| crystal | symmetry | case | method | remark | result | measured |
|---|---|---|---|---|---|---|
| Cs2LiInCl6 | P-3m1 | +1.5% uniaxial strain along [1-100], other dimensions held | PBEsol | without LO-TO splitting | top optical phonon 340 cm⁻¹ | unstrained Cs2LiInCl6 (R-3m): highest zone-centre phonon = 321 cm⁻¹ (powder, Raman) |
| PdSb₃Ti₂ | P-4m2, #115 | - | PET-OMAD-S (machine-learned potential) | - | energy of formation -0.46 eV per atom | - |
| CoFe₄Pt₃ | I4/mmm, #139 | - | r2SCAN | - | absorption of a small sphere in water (400 to 700 nm) 12 μm²/μm³; absorption of a small sphere in water (700 to 1350 nm) 5.4 μm²/μm³ | - |
| ullmannite-type PdSSb | - | (100)-oriented surface | r2SCAN+rVV10 | - | work function 4.97 eV | - |
| K₄Np₃O₁₂Sr | Im-3m, #229 | - | r2SCAN shifted to the HSE06 gap | - | refractive index at long wavelengths 1.97; electronic permittivity 3.88; refractive index at 589 nm 2.03; Abbe number 23; onset of direct absorption at 1 per μm 4.29 eV; calculated onset above band gap 0.67 eV | - |
| C₃H₆N₈Na₂O₄ | P-1, #2 | - | r2SCAN+rVV10 shifted to the HSE06 gap | - | refractive index at long wavelengths 1.66; electronic permittivity 2.77; refractive index at 589 nm 1.70; birefringence at long wavelengths 0.354; birefringence at 589 nm 0.395; Abbe number 26 | - |
| CdI2-type titanium dichloride | - | - | r2SCAN | it relaxed far from the starting structure | energy of formation -1.79 eV per atom | formation enthalpy = -504 kJ/mol (298 K) |
| Ag(111) [Fm-3m]/Ag₂ZnSiS₄(010) [Pc] interface | - | - | r2SCAN+rVV10 with HSE06 band edges | this method failed a lab check: a barrier's change between two metals on one substrate | electron barrier 1.33 eV; hole barrier 1.65 eV | - |
| ZnGa4ON4 | P63mc | - | HSE06 with spin-orbit coupling where it matters, at 300 K | - | density-of-states mass of the electrons in HSE06 0.22 mₑ | - |
| AlAs₃Cs₆ | P2₁/m, #11 | - | r2SCAN+rVV10 | - | nearest neighbours (Al–As) 2.42 Å; nearest neighbours (Cs–As) 3.61 Å; nearest neighbours (Cs–Cs) 3.61 Å | - |
| VCoGe | Pnma | - | r2SCAN | - | field gradient Vzz (V) 1.52 ×10²¹ V/m²; field gradient's asymmetry (V) 0.50; quadrupole coupling size (V) 1.91 MHz; highest NQR line (V) 0.399 MHz; field gradient Vzz (Co) -1.12 ×10²¹ V/m²; field gradient's asymmetry (Co) 0.98 | - |
| Mo₂V₂W₃ | C2/m, #12 | - | r2SCAN | - | states at Fermi level with spin-orbit coupling 0.46 per eV per atom | - |
| HfSiO4 | I41/amd | B on Si's site next to Ti on Hf's site | PBE0 | the host may rearrange around B_Si–Ti_Hf(+1) | transition level above valence band (+1/0) 1.12 eV | - |
| Ca₂Cu₂In | Immm, #71 | - | r2SCAN+SOC | - | volume 22.3 Å³ per atom | - |
| Pd₂PtTe₂ | Ibam, #72 | - | r2SCAN | - | interband ε2 (3 eV) 10; interband ε2 (5 eV) 6.3 | - |
| GaLaPt | Pnma, #62 | - | r2SCAN | - | interband ε2 (0.5 eV) 81; interband ε2 (0.75 eV) 73; interband ε2 (1 eV) 48; interband ε2 (1.25 eV) 35; interband ε2 (1.5 eV) 19; interband ε2 (2 eV) 13 | - |